DFT results

Crystal	Symmetry	experiment	Theory	Result
BaPd2GaAl	P4/nmm	-	DFT-r2SCAN	formation energy relative to the convex hull 89 meV per atom; atomization energy per atom 4.04 eV/atom; electronic density of states at the Fermi level N(E$_F$) 0.50 per eV per atom; bare electronic specific heat coefficient γ 5.95 mJ/(mol K²); ρ 6.91 g/cm3
CuPdRh$_2$O$_6$	Cmmm	-	DFT-r2SCAN	formation energy relative to the convex hull 85 meV per atom; atomization energy per atom 4.36 eV/atom; electronic density of states at the Fermi level N(E$_F$) 0.31 per eV per atom; bare electronic specific heat coefficient γ 7.4 mJ/(mol K²); ρ 7.16 g/cm3
ZrTi$_6$Bi$_6$	P6/mmm	-	DFT-r2SCAN	formation energy relative to the convex hull 0.0 meV per atom; atomization energy per atom 3.95 eV/atom; electronic density of states at the Fermi level N(E$_F$) 0.46 per eV per atom; bare electronic specific heat coefficient γ 14.0 mJ/(mol K²); ρ 9.65 g/cm3; energy of formation including the spin-orbit interaction -0.257 eV/atom
ZrFe2Si2	I4/mmm	-	DFT-r2SCAN	formation energy relative to the convex hull 0.0 meV per atom; atomization energy per atom 5.43 eV/atom; electronic density of states at the Fermi level N(E$_F$) 0.26 per eV per atom; bare electronic specific heat coefficient γ 3.05 mJ/(mol K²); ρ 6.03 g/cm3
CaCoIr$_2$Ga$_4$	R$\bar{3}$m	-	DFT-r2SCAN	formation energy relative to the convex hull 68 meV per atom; atomization energy per atom 4.53 eV/atom; electronic density of states at the Fermi level N(E$_F$) 0.36 per eV per atom; bare electronic specific heat coefficient γ 6.88 mJ/(mol K²); ρ 9.59 g/cm3; energy of formation including the spin-orbit interaction -0.471 eV/atom
NbO-type tungsten mononitride (WN)	-	WN (phase not stated): density = 15940 kg/m³; WN (δ, WC-type, P-6m2): formation enthalpy = -24.5 kJ/mol (298 K)	DFT-r2SCAN	formation energy relative to the convex hull 0.0 meV per atom; atomization energy per atom 6.86 eV/atom; electronic density of states at the Fermi level N(E$_F$) 0.26 per eV per atom; bare electronic specific heat coefficient γ 1.22 mJ/(mol K²); ρ 14.29 g/cm3; energy of formation including the spin-orbit interaction -0.457 eV/atom
La$_2$Sb	P4/nmm	La2Sb (I4/mmm): density = 6.87 g/cm³ (298 K, X-ray density), formation enthalpy = -293.8 kJ/mol (300 K, direct-reaction isoperibol calorimetry)	r²SCAN+rVV10	formation energy relative to the convex hull 39 meV per atom; atomization energy per atom 4.80 eV/atom; electronic density of states at the Fermi level N(E$_F$) 0.59 per eV per atom; bare electronic specific heat coefficient γ 4.17 mJ/(mol K²); ρ 6.72 g/cm3; energy of formation including the spin-orbit interaction -1.054 eV/atom
MgPtSn$_2$	P2$_1$/m	-	DFT-r2SCAN	formation energy relative to the convex hull 138 meV per atom; atomization energy per atom 3.89 eV/atom; electronic density of states at the Fermi level N(E$_F$) 0.29 per eV per atom; bare electronic specific heat coefficient γ 2.76 mJ/(mol K²); ρ 8.86 g/cm3; energy of formation including the spin-orbit interaction -0.393 eV/atom
Sr$_3$Ga$_4$Si$_2$	C2/m	-	DFT-r2SCAN	formation energy relative to the convex hull 0.0 meV per atom; atomization energy per atom 3.49 eV/atom; electronic density of states at the Fermi level N(E$_F$) 0.29 per eV per atom; bare electronic specific heat coefficient γ 6.12 mJ/(mol K²); ρ 4.51 g/cm3
Ba$_4$Pt$_3$Zn	Pmm2	-	DFT-r2SCAN	formation energy relative to the convex hull 54 meV per atom; atomization energy per atom 4.05 eV/atom; electronic density of states at the Fermi level N(E$_F$) 0.50 per eV per atom; bare electronic specific heat coefficient γ 9.44 mJ/(mol K²); ρ 8.02 g/cm3; energy of formation including the spin-orbit interaction -0.672 eV/atom
Sr$_4$Pd$_2$Ga$_3$	C2/m	-	DFT-r2SCAN	formation energy relative to the convex hull 84 meV per atom; atomization energy per atom 3.19 eV/atom; electronic density of states at the Fermi level N(E$_F$) 0.47 per eV per atom; bare electronic specific heat coefficient γ 9.99 mJ/(mol K²); ρ 5.18 g/cm3
HfIr$_2$Si$_2$	P4/nmm	-	DFT-r2SCAN	formation energy relative to the convex hull 71 meV per atom; atomization energy per atom 6.91 eV/atom; electronic density of states at the Fermi level N(E$_F$) 0.46 per eV per atom; bare electronic specific heat coefficient γ 5.45 mJ/(mol K²); ρ 13.2 g/cm3; energy of formation including the spin-orbit interaction -0.908 eV/atom